First-principles data

Crystal, Symmetry, System, Method, Remark, Result, experimental value
CsAsS2, R-3m, -, vdW-DF-C09, -, lowest optical phonon frequency at Γ (imaginary shown as negative) 45.12 cm^-1, -
Cs5RbPtTe2, Amm2, -, r2SCAN+rVV10, -, average volume per atom 45.3 Å3/atom, -
LaNiO3, Pm-3m, -, r2SCAN+U, -, absorptive part of the interband relative permittivity at 3 eV 2.8; absorptive part of the interband relative permittivity at 5 eV 1.2, -
layered monoclinic GeSe2, -, -, r2SCAN+SOC, -, thermopower of the undoped material at 900 K assuming DOS-proportional scattering -744 μV/K, -
Th4Si3S, I4/mmm, -, r2SCAN+rVV10, -, volumetric mass density 8.18 g/cm³; formation energy with respect to competing phases -4 meV atom⁻¹; crystal binding energy relative to isolated atoms 6.46 eV atom⁻¹; density of states at the Fermi level 0.41 per eV per atom, -
Mg3InGa, P21/m, -, r2SCAN, -, Re εr at 633 nm wavelength -34; imaginary dielectric function ε2(633 nm) 23, -
BaAgTeF, P4/nmm, "V_{Te}, in the growth that favours it most", r2SCAN+rVV10 with HSE06 band edges, -, "E_f(q = +2, EF = E_VBM) 1.20 eV; E_f(q = +1, EF = E_VBM) 1.49 eV; E_f(q = 0, EF = E_VBM) 1.86 eV; E_f(q = -1, EF = E_VBM) 3.95 eV; E_f(q = -2, EF = E_VBM) 6.16 eV; E_f(q = -3, EF = E_VBM) 8.88 eV", -
BaMn2Bi2, I4/mmm, at 1 GPa, HISS, -, computed Eg (direct) 0.981 eV; highest spin moment of any atom 4.675 Bohr magnetons, "BaMn2Bi2 (ThCr2Si2-type, I4/mmm) at ambient pressure: ordered moment = 3.83 μB (single crystal, for Mn, 4 K, single-crystal neutron diffraction)"
LiInP2O7, P21, holes, HSE06+SOC, "The holes are so heavy that they may hop rather than move in bands, which the calculation assumes", 600 K Seebeck coefficient when doped to 1e+18 carriers per cubic centimeter 812 μV/K; 600 K Seebeck coefficient when doped to 1e+19 carriers per cubic centimeter 613 μV/K; 600 K Seebeck coefficient when doped to 1e+20 carriers per cubic centimeter 414 μV/K; 600 K Seebeck coefficient when doped to 1e+21 carriers per cubic centimeter 214 μV/K, -
La6AuZn5, Immm, -, r2SCAN, -, 5d-projected electron count per La site in the occupied bands 2.6; centre of gravity of the occupied La 5d states with respect to the Fermi energy -1.68 eV; 4f-projected electron count per La site in the occupied bands 0.2; centre of gravity of the occupied La 4f states with respect to the Fermi energy -1.12 eV; 5d-projected electron count per Au site in the occupied bands 9.5; centre of gravity of the occupied Au 5d states with respect to the Fermi energy -4.93 eV, -
NaAgLiSb, P63mc, +1% biaxial strain in the (0001) plane, PBEsol, -, lowest optical phonon frequency at Γ (imaginary shown as negative) 35.75 cm^-1, -
PtO2/GaGeTe vdW heterojunction, -, -, r2SCAN+rVV10, -, interfacial binding energy (Eb) 15.3 meV/Å²; separation between the two sheets 3.16 Å; interface dipole Δ 0.332 eV, -
LaNi3ZnAl, P2/m, -, r2SCAN, -, 5d-projected electron count per La site in the occupied bands 2.6; centre of gravity of the occupied La 5d states with respect to the Fermi energy -2.62 eV; 4f-projected electron count per La site in the occupied bands 0.2; centre of gravity of the occupied La 4f states with respect to the Fermi energy -1.86 eV; 3d-projected electron count per Ni site in the occupied bands 8.9; centre of gravity of the occupied Ni 3d states with respect to the Fermi energy -1.81 eV, -
FeGa2Sn, P42/mnm, -, r2SCAN, -, enthalpy of formation 0.13 eV atom⁻¹, -
Mo2VSe2Te4, P3m1, -, rev-vdW-DF2, -, highest spin moment of any atom 0.890 Bohr magnetons, -
VPt2Se4Te2, C2/m, -, r2SCAN+D3(BJ), -, a 6.666 Å; length of lattice vector b 11.16 Å; unit-cell edge length c 5.466 Å, -
SrPbHg2F8, I-4m2, -, r2SCAN, -, main component Vzz of the EFG tensor at F -3.65 ×10²¹ V/m²; F-site field-gradient asymmetry parameter 0.78, -
K2LiInMo3O12, P21, -, r2SCAN, -, average volume per atom 16.6 Å3/atom, "volume = 16.45 Å³/atom (296 K, diffraction)"
a-(Al2O3)0.527(SrO)0.382(SiO2)0.092, -, -, a learned potential, -, specific mass 3.261 g/cm³; atomic density 73.000 atoms/nm³; mean cation coordination number 4.851, -
rhombohedral MgCN2(01-12) with a hexagonal Hf(10-10) overlayer, -, -, r2SCAN+rVV10, this method failed a lab check: work of separation, work of separation 1.66 J m⁻², -
Cu3TaTe4, P-43m, Te vacancy, r2SCAN+rVV10 with HSE06 band edges, -, number of unpaired spins in charge state +1 1; number of unpaired spins in charge state 0 0.00; number of unpaired spins in charge state -1 1, -
CoBa2I6, C2/m, -, r2SCAN, -, net magnetization 0.33 Bohr magnetons per atom, -
ScCo4Sn6, I-42m, -, r2SCAN, -, C11 203 GPa; C12 59.0 GPa; C13 73.7 GPa; C33 214 GPa; C44 61.6 GPa; C66 33.3 GPa, -
Zr2WRu5B2, P4/mbm, -, r2SCAN, -, reflectance at a wavelength of 450 nm 56 %; reflectance at a wavelength of 550 nm 56 %; reflectance at a wavelength of 633 nm 59 %; reflectance at a wavelength of 650 nm 59 %, -
Bi8Se3, R-3m, -, r2SCAN+D4, -, net magnetization 0.00 Bohr magnetons per atom, -
Fr2PbI2Cl2, I4/mmm, -, r2SCAN+rVV10, -, magnitude of the I quadrupole coupling constant 271 MHz; frequency of the uppermost I NQR line 81.3 MHz; main component Vzz of the EFG tensor at Cl 8.39 ×10²¹ V/m²; Cl-site field-gradient asymmetry parameter 0.20; magnitude of the Cl quadrupole coupling constant 16.6 MHz; frequency of the uppermost Cl NQR line 8.34 MHz, -
amorphous Al2O3, -, "interstitial Zn, mean over sites", HSE06, this method missed its lab check; a learned potential made the glass; only 1 of 6 sites gave a value, "ε_vert(+2→+1) − E_VBM 4.62 eV; unrelaxed charge transition level, energy below E_CBM, +2 → +1 in the +2 geometry 0.82 eV", -
BaxCa1−xWO4 (x = 0.65), C2/c, randomly mixed alloy, HSE06, -, computed band-gap energy (incl. SOC) 6.03 eV; computed band gap bowing parameter 0.30 eV, -
FeSn2(BO3)2, C2/m, -, r2SCAN+U+rVV10, -, Δa/a (%) per 1% ΔV/V 0.11; Δb/b (%) per 1% ΔV/V 0.20; percent change in lattice parameter c per 1% change in volume 0.67, -
Rb4HClBr2, P2/m, "-3% uniaxial strain along [001], other dimensions held", r2SCAN+D4, -, computed Eg (direct) 4.311 eV, -
CsZn2BO3Cl2, R32, -, PBEsol+D3, -, hole effective mass mh* harmonically averaged over directions 2.207 m₀; shear modulus (VRH average) 11.53 GPa; aggregate Young's modulus Y (VRH) 31.34 GPa; elastic modulus C11 96.94 GPa; elastic modulus C12 45.88 GPa; elastic modulus C13 25.61 GPa, -
Ti6InSn, Pm-3, -, r2SCAN, -, enthalpy of formation -0.26 eV atom⁻¹, -